* Cs2Cu2CrS4 (P42/mcm): r2SCAN mean Cr spin moment together with the spin it induces in its surroundings 2 μB
* CaLu2O4 (Pnma), site: Lu: an estimate of Ce³⁺'s light (PBEsol ΔSCF and a learned potential's force constants, scaled to measurement) estimated Ce³⁺ 5d→4f emission energy 2.23 eV
* Mg2PdPt5 (Pbam): r2SCAN intensity reflection coefficient at 450 nm 64 %, intensity reflection coefficient at 550 nm 65 %, intensity reflection coefficient at 633 nm 63 %, intensity reflection coefficient at 650 nm 64 %
* Sr2CdZnO2S2 (P3m1), on the lattice of Ba2CdZnO2S2: r²SCAN+rVV10 theoretical minimum direct energy gap 2.257 eV
* Mg2MnSc3S8 (C2/m): r2SCAN magnetic polarization J 0.16 T
* ilmenite-type TiSnO3 (R-3), Sb on Sn's site: r²SCAN+rVV10 with HSE06 band edges (remark: further charges may be stable) free-to-bound emission linewidth at room temperature (hole capture in charge state 0) 0.54 eV
* Hf2RuRh (Pmma): r2SCAN hafnium 5d density of states at the Fermi energy per eV per hafnium atom 0.59, ruthenium 4d density of states at the Fermi energy per eV per ruthenium atom 0.47, rhodium 4d density of states at the Fermi energy per eV per rhodium atom 0.80
* Ba4Sr3Mg (P4/mmm): r2SCAN (remark: the magnetic order is undecided) largest local moment 0.12 μB, magnetic polarization J 0.01 T, magnitude of the spin polarization at the Fermi level 15 %
* Hf3Mn2In (P4/mmm): r2SCAN mean Bader effective charge QB of Hf 1.10 e, mean Bader effective charge QB of Mn -1.22 e, mean Bader effective charge QB of In -0.85 e
* LaCu3 (R-3m): r²SCAN+rVV10 magnetic moment per atom 0.00 Bohr magnetons per atom
* Mn(HF2)2 (Fddd): r²SCAN+U 3d orbital population per Mn atom (occupied states) 5.1, mean energy of the filled manganese 3d states measured from the valence band edge -1.22 eV, 1s orbital population per H atom (occupied states) 0.3, mean energy of the filled hydrogen 1s states measured from the valence band edge -7.66 eV, 2p orbital population per F atom (occupied states) 5.7, mean energy of the filled fluorine 2p states measured from the valence band edge -3.91 eV
* MgCrRh2 (P4/mmm): r2SCAN atomic volume 14.1 Å^3/atom
* CsCoF4 (P-1): HSE06 theoretical VBM–CBM gap 4.12 eV
* Sr4V2O4(Se2O5)(SeO3)4 (Fdd2): r²SCANh theoretical Eg^dir 3.88 eV; vs expt.: band gap 2.66 eV (powder, UV-vis diffuse reflectance)
* BiMnCl6 (C2): r²SCAN+U+rVV10 ΔE_hull 31 meV/atom, volumetric mass density 3.67 g/cm3, ΔEf with SOC -1.114 eV atom⁻¹
* Ga2Al2AsSb3 (010) surface (Cm), 8.5 Å film: r2SCAN surface energy σ 0.61 J m-2
* MgNiRh4In2 (P4/mmm): r2SCAN mean Bader effective charge QB of Mg 1.61 e, mean Bader effective charge QB of Ni 0.27 e, mean Bader effective charge QB of Rh -0.77 e, mean Bader effective charge QB of In 0.60 e
* SnSb3S3Br5 (P1): r²SCAN+rVV10 volumetric mass density 4.83 g/cm3, E_hull (compound itself excluded from the hull) 38 meV/atom, cohesive energy 2.91 eV atom⁻¹
* Ba4SbBr3 (P2/c): r²SCAN+rVV10 barium 5d density of states at the Fermi energy per eV per barium atom 0.77, antimony 5s density of states at the Fermi energy per eV per antimony atom 0.014, antimony 5p density of states at the Fermi energy per eV per antimony atom 0.081, bromine 4p density of states at the Fermi energy per eV per bromine atom 0.036
* Hf2Ta2Pd (I4/mmm): r2SCAN formation energy per atom -0.29 eV atom⁻¹
* Li2YLuS4 (I-4m2): r2SCAN average electronic part of the relative permittivity 5.514, polarization-averaged long-wavelength refractive index 2.348, birefringence Δn (ne − no) -0.049
* La4Ir2F (Fd-3m): r2SCAN d(log moment)/d(log volume) -8.33, inverse volume compressibility 51.7 GPa
* MgLaRhSi2 (I-4m2): r2SCAN electronic DOS in a window of about ±0.4 eV centered on the Fermi energy 0.455 states/eV per atom
* fluorite CaF2, +3.38% shear strain between [110] and [001]: vdW-DF3-opt1 min. optical phonon freq. at Γ (imag. as negative) 246.1 cm^-1